Simulation summary

Q: What does DFT (r2SCAN) give for SrLaRu2Ge2 (P4mm)?
A: The elastic modulus c11 is 159 GPa, the elastic modulus c12 is 57.6 GPa, the elastic modulus c13 is 31.7 GPa, the elastic modulus c33 is 45.0 GPa, the elastic modulus c44 is 24.5 GPa and the elastic modulus c66 is 77.4 GPa.

Task: estimate the SevenNet-0 (machine-learned potential) result for MgO (P3m1).
Answer: average volume per atom 12.3 Å3/atom
When MgO (Fm-3m) is measured, the volume is 9.33 Å³/atom (298 K, diffraction).

Task: estimate the r2SCAN+D3(BJ) result for W2VS5Te (P3m1).
Answer: average volume per atom 18.9 Å3/atom

Q: What does r2SCAN+rVV10 give for a small hole polaron in Nb4CsBr11 (Pmma)?
A: The polaron self-trapping energy is 0.10 eV, the Et − Ev is 0.32 eV and the lattice deformation energy is 0.22 eV.

Task: estimate the DFT (r2SCAN) result for PtFe2B2 (P4/mbm).
Answer: magnetization M 1.09 μB/atom

Q: What does HSEsol give for KH2N (P21/m)?
A: The theoretical Eg (direct) is 3.468 eV.

Task: estimate the DFT-PBEsol result for Er substituting for W in tetragonal WO3 (P4/ncc) (25% Er).
Answer: total spin moment ms of the cell 5.997 Bohr magnetons and maximum atom-resolved spin moment 3.122 Bohr magnetons

Q: What does r2SCAN with HSE06 band edges give for a Ge_{Cd} center in wurtz-stannite CdAg2GeS4 (growth conditions most conducive to defect formation) (remark: further charges may be stable)?
A: The E_f(q = +2, EF = E_VBM) is -0.48 eV, the E_f(q = +1, EF = E_VBM) is 0.11 eV and the E_f(q = 0, EF = E_VBM) is 0.69 eV.

Task: estimate the Boltzmann equation in r2SCAN+U result for MoLaO3 (Pnma) (temperature: 300) (remark: without scattering by spins).
Answer: mean phonon thermal conductivity κph at room temperature calculated using r2SCAN with a Hubbard U correction 5.24 W/m·K, lowest directional κL at room temperature (r2SCAN+U, phonon BTE) 5.00 W/m·K and ratio of κph along the most conductive direction to that along the least conductive (300 K, Boltzmann equation, r²SCAN+U) 1.08

Q: What does r2SCAN shifted to the HSE06 gap give for Na2Au2P2S6 (C2)?
A: The direct absorption onset at α = 1 μm⁻¹ is 2.81 eV, the theoretical absorption onset energy minus bandgap is 0.10 eV, the direct absorption onset at α = 10 μm⁻¹ is 3.22 eV, the direct optical absorption coefficient α at λ = 589 nm is 0.00 per μm and the photovoltaic efficiency limit of a 0.5 μm film from direct optical transitions is 6.6 %.

Task: estimate the r2SCAN+rVV10 result for SnHgTl2Br4 (C2/m).
Answer: EFG Vzz (Tl) 3.59 ×10²¹ V/m², EFG Vzz (Sn) -3.25 ×10²¹ V/m² and EFG asymmetry parameter η at the Sn site 0.94

Q: What does DFT (r2SCAN) give for Ni3Sc2Ge4 (Cmce)?
A: The CIELAB lightness L* is 76, the CIELAB a* is 4, the CIE 1976 b* coordinate is 2 and the C* is 4.

Q: What does r2SCAN+rVV10 give for Mg(10-10) [P63/mmc] grown on ZrNi3(10-11) [P63/mmc]?
A: The W_sep is 3.39 J/m2, the shortest interatomic distance across the interface is 2.44 Å and the work function of Mg minus that of ZrNi3 is -1.02 eV.

Task: estimate the DFT (r2SCAN) result for Zn3CuPt4La2 (P-4m2).
Answer: E_f -0.82 eV/atom

Q: What does r2SCAN+rVV10 give for ordered Mg0.5Hg0.5Se (P1)?
A: The nearest-neighbour Mg–Se distance is 2.55 Å and the nearest-neighbour Hg–Se distance is 2.57 Å.

Task: estimate the DFT (r2SCAN) result for CsGaH3 (P-1).
Answer: per-atom electron population of the occupied Cs(5p) states 5.9, cesium 5p band centre (filled states only, valence band top at zero) -8.13 eV, per-atom electron population of the occupied Ga(4s) states 1.0, gallium 4s band centre (filled states only, valence band top at zero) -6.12 eV, per-atom electron population of the occupied Ga(4p) states 2.3 and gallium 4p band centre (filled states only, valence band top at zero) -1.57 eV

Task: estimate the DFT (r2SCAN) result for Bi2NiMg6 (P-62m).
Answer: real part of the dielectric function at 633 nm 9.6 and optical dielectric constant (imaginary part, 633 nm) 31

Task: estimate the DFT (r2SCAN) result for TiPd12Al3 (P4/mmm).
Answer: E_f -0.63 eV/atom

Q: What does DFT (r2SCAN) give for Ti3RhSe6 (R-3)?
A: The elastic modulus c15 is -4.8 GPa.

Task: estimate the HSE06+D3 result for HgSiSb2 (I-42d).
Answer: average volume per atom 28.6 Å3/atom

Q: What does DFT (r2SCAN) give for CuVSb (I4/mmm) (remark: The state that began with all its spins parallel has lost its moments, and lies 64 meV per spin above this order in r2SCAN, which is far less than parallel spins do in the model. So its spins don't follow the model, and none of these values can be relied on)?
A: The Néel temperature is 590 K, the mean-field ordering temperature is 1180 K, the Curie-Weiss temperature θCW is -1580 K, the bandwidth of spin-wave excitations is 533 meV and the maximum magnon velocity is 150 km s⁻¹.

Task: estimate the r2SCAN+rVV10 result for C15H15F2NO3 (P-1).
Answer: density of states effective mass for electrons 9.6 m_0, effective density of states in the conduction band at room temperature 7.5e+20 cm⁻³, gap to the next-higher conduction band 0.08 eV, density of states effective mass of holes 14 m_0, VB effective density of states at room temperature 1.3e+21 cm⁻³ and valence-band separation Ev1 − Ev2 0.09 eV

Task: estimate the DFT (r2SCAN) result for BiSnCu (F-43m) (remark: metallic, and in good metals electrons carry most of the heat).
Answer: ratio of bulk modulus to shear modulus 7.34, longitudinal sound velocity vL 2.98 km s⁻¹, transverse sound velocity 1.01 km s⁻¹, average acoustic velocity 1.15 km s⁻¹, characteristic Debye temperature Θ 118 K and minimum lattice thermal conductivity 0.33 W/m·K

Q: What does r2SCAN+rVV10 give for Th4GeAsTe2 (P2/m)?
A: The N(EF) is 0.70 per eV per atom.